Y3Fe7Si2 in No. 166 by r2SCAN → energy above hull 93 meV/atom, cohesive energy 4.77 eV/atom, states at Fermi level 0.45 per eV per atom, unenhanced Sommerfeld coefficient 12.7 mJ/(mol K²), density 6.36 g/cm³
Sc6BCSn2 in No. 225 by PBEsol → mean linear thermal expansion coefficient at 300 K 8.426 10⁻⁶/K, mean Grüneisen parameter at 300 K 1.297, heat capacity at constant pressure at 300 K 220.0 J/(mol K), entropy at 298.15 K 264.8 J/(mol K)
barium hexahydroxocuprate(II) (Ba2Cu(OH)6) in No. 14 by r2SCAN → isochoric heat capacity (50 K) 51 J/(mol K), isochoric heat capacity (100 K) 114 J/(mol K), isochoric heat capacity (200 K) 189 J/(mol K), isochoric heat capacity (298 K) 231 J/(mol K), isochoric heat capacity (600 K) 290 J/(mol K), isochoric heat capacity (1000 K) 318 J/(mol K)
Li2NiBr5 in No. 8 by PBEsol+DMFT → electronic heat capacity coefficient γ 6.104 mJ/(mol K²)
Ti5Ni2Zn4 in No. 55 by r2SCAN → energy above hull 0.0 meV/atom, cohesive energy 3.84 eV/atom, states at Fermi level 0.65 per eV per atom, unenhanced Sommerfeld coefficient 16.8 mJ/(mol K²), density 6.43 g/cm³
La2Ni3SnGe4 in No. 115 by r2SCAN → energy above hull 77 meV/atom, cohesive energy 4.67 eV/atom, states at Fermi level 0.35 per eV per atom, unenhanced Sommerfeld coefficient 8.2 mJ/(mol K²), density 7.74 g/cm³, formation energy with spin-orbit coupling -0.612 eV/atom
bct elemental tin (Sn) in No. 139 by r2SCAN → energy above hull 230 meV/atom, cohesive energy 3.03 eV/atom, states at Fermi level 0.51 per eV per atom, unenhanced Sommerfeld coefficient 1.21 mJ/(mol K²), density 7.24 g/cm³, formation energy with spin-orbit coupling 0.235 eV/atom [observed: formation enthalpy -0.5 kcal/mol, or -0.0217 eV/atom (II); Sn (I41/amd): cohesive energy 3.13 eV per atom (0 K); Sn (phase not stated): Sommerfeld coefficient 1.78 mJ/(mol K²) (extrapolated to 0 K); Sn (white tin (β, body-centred tetragonal), I41/amd): density 7.3 g/cm³]
NiAs-type palladium monotelluride (PdTe) by PBEsol+DMFT → electronic heat capacity coefficient γ 2.524 mJ/(mol K²) [observed: Sommerfeld coefficient 6.3 mJ/(mol K²) (below 10 K, from the heat capacity, on a polycrystal)]
Cr3PtN in No. 115 by PBEsol+DMFT → electronic heat capacity coefficient γ 29.550 mJ/(mol K²)
Co5Al(10-10) slab in No. 189, film thickness 7.4 Å by PBEsol+DMFT → electronic heat capacity coefficient γ 127.44 mJ/(mol K²)
Fe6In2SnPb3 in Imm2, at 9 GPa by PBEsol+DMFT (remark: not the ground state) → electronic heat capacity coefficient γ 427.6 mJ/(mol K²)
TaCo3Al2 in No. 123 by PBEsol+DMFT → electronic heat capacity coefficient γ 8.424 mJ/(mol K²)
RuRh in No. 187 by PBEsol → lowest optical phonon at the zone centre (negative if imaginary) 178.5 cm⁻¹, mean linear thermal expansion coefficient at 300 K 6.696 10⁻⁶/K, thermal expansion coefficient across the c axis at 300 K 6.370 10⁻⁶/K, thermal expansion coefficient along the c axis at 300 K 7.350 10⁻⁶/K, mean Grüneisen parameter at 300 K 2.197, heat capacity at constant pressure at 300 K 48.50 J/(mol K)
Rb2Hg2PdCl8 in No. 12 by r2SCAN+rVV10 → isochoric heat capacity (50 K) 155 J/(mol K), isochoric heat capacity (100 K) 235 J/(mol K), isochoric heat capacity (200 K) 291 J/(mol K), isochoric heat capacity (298 K) 308 J/(mol K), isochoric heat capacity (600 K) 320 J/(mol K), isochoric heat capacity (1000 K) 322 J/(mol K)
SrNiGe2 in No. 63 by r2SCAN → isochoric heat capacity (50 K) 32.8 J/(mol K), isochoric heat capacity (100 K) 69.2 J/(mol K), isochoric heat capacity (200 K) 90.4 J/(mol K), isochoric heat capacity (298 K) 95.2 J/(mol K), isochoric heat capacity (600 K) 98.8 J/(mol K), isochoric heat capacity (1000 K) 99.2 J/(mol K)
Zr2MoIn in No. 123 by r2SCAN → energy above hull 9 meV/atom, cohesive energy 5.13 eV/atom, states at Fermi level 0.55 per eV per atom, unenhanced Sommerfeld coefficient 5.24 mJ/(mol K²), density 7.98 g/cm³
NiCu2Zn in P4/mmm by r2SCAN → vibrational entropy (50 K) 7.6 J/(mol K), vibrational entropy (100 K) 35.2 J/(mol K), vibrational entropy (200 K) 87.2 J/(mol K), vibrational entropy (298 K) 123.2 J/(mol K), vibrational entropy (600 K) 190.4 J/(mol K), vibrational entropy (1000 K) 240.8 J/(mol K)
V2Se3(010) slab in No. 11, film thickness 9.8 Å by PBEsol+DMFT → electronic heat capacity coefficient γ 15.785 mJ/(mol K²)
Mg5Al7O16 in No. 10 by r2SCAN → isochoric heat capacity (50 K) 17 J/(mol K), isochoric heat capacity (100 K) 104 J/(mol K), isochoric heat capacity (200 K) 336 J/(mol K), isochoric heat capacity (298 K) 479 J/(mol K), isochoric heat capacity (600 K) 630 J/(mol K), isochoric heat capacity (1000 K) 672 J/(mol K)
Pt8Al in No. 139, temperature: 1000 by self-consistent phonons (a learned potential corrected by r2SCAN, on DFT's structure as the potential relaxed it when warm) → vibrational entropy at 1000 K by SCPH in a potential corrected to r2SCAN 618.3 J/(mol K), temperature from which it is stable by SCPH in a potential corrected to r2SCAN 0.0 K, anharmonicity σ, without zero-point motion, at 1000 K by SCPH in a potential corrected to r2SCAN 0.37
HfCoRh4Zn2 in No. 123 by r2SCAN → energy above hull 48 meV/atom, cohesive energy 5.03 eV/atom, states at Fermi level 0.63 per eV per atom, unenhanced Sommerfeld coefficient 11.84 mJ/(mol K²), density 11.46 g/cm³, formation energy with spin-orbit coupling -0.557 eV/atom
cubic perovskite BaMoO3 in No. 221, +1% [001] uniaxial strain, lateral dimensions fixed by PBEsol+DMFT → electronic heat capacity coefficient γ 8.590 mJ/(mol K²)
CsYbAlTe3 in No. 63 by r2SCAN+rVV10 → energy above hull 29 meV/atom, cohesive energy 3.63 eV/atom, states at Fermi level 0.43 per eV per atom, unenhanced Sommerfeld coefficient 6.00 mJ/(mol K²), density 5.41 g/cm³, formation energy with spin-orbit coupling -1.235 eV/atom
melt-quenched amorphous Ta2O5–Y2O3–Al2O3 (80 mol% Ta2O5, 14 mol% Y2O3, 6 mol% Al2O3) by r2SCAN+rVV10 (remark: a learned potential made the glass) → vibrational entropy at 300 K 2.43 k_B per atom, zero-point energy 71.7 meV/atom
RuCoAl2 in No. 65 by PBEsol+DMFT → electronic heat capacity coefficient γ 4.500 mJ/(mol K²)
Li2Nd2Si3 in No. 63 by r2SCAN → energy above hull 0.0 meV/atom, states at Fermi level 0.14 per eV per atom, unenhanced Sommerfeld coefficient 2.31 mJ/(mol K²), density 4.60 g/cm³
Ti4AgAl5 in No. 123 by r2SCAN → energy above hull 34 meV/atom, cohesive energy 4.33 eV/atom, states at Fermi level 0.67 per eV per atom, unenhanced Sommerfeld coefficient 15.9 mJ/(mol K²), density 4.48 g/cm³
TiSiC2 in No. 160 by PBEsol → lowest optical phonon at the zone centre (negative if imaginary) 164.7 cm⁻¹, mean linear thermal expansion coefficient at 300 K 2.657 10⁻⁶/K, thermal expansion coefficient across the c axis at 300 K 3.042 10⁻⁶/K, thermal expansion coefficient along the c axis at 300 K 1.888 10⁻⁶/K, mean Grüneisen parameter at 300 K 0.654, heat capacity at constant pressure at 300 K 64.44 J/(mol K)
Ca4HoO(BO3)3 in No. 8 by r2SCAN → isochoric heat capacity (50 K) 47 J/(mol K), isochoric heat capacity (100 K) 133 J/(mol K), isochoric heat capacity (200 K) 247 J/(mol K), isochoric heat capacity (298 K) 308 J/(mol K), isochoric heat capacity (600 K) 391 J/(mol K), isochoric heat capacity (1000 K) 425 J/(mol K)
In24Sn5 in No. 217 by r2SCAN → cohesive energy 2.50 eV/atom, states at Fermi level 0.47 per eV per atom, unenhanced Sommerfeld coefficient 32.2 mJ/(mol K²), density 7.12 g/cm³, formation energy with spin-orbit coupling 0.049 eV/atom
Ag5Ge in Cmmm by r2SCAN → energy above hull 100 meV/atom, cohesive energy 2.94 eV/atom, states at Fermi level 0.30 per eV per atom, unenhanced Sommerfeld coefficient 4.26 mJ/(mol K²), density 9.78 g/cm³
Sr2NiO4 in No. 227 by r2SCAN → energy above hull 452 meV/atom, cohesive energy 4.59 eV/atom, states at Fermi level 0.46 per eV per atom, unenhanced Sommerfeld coefficient 7.63 mJ/(mol K²), density 4.64 g/cm³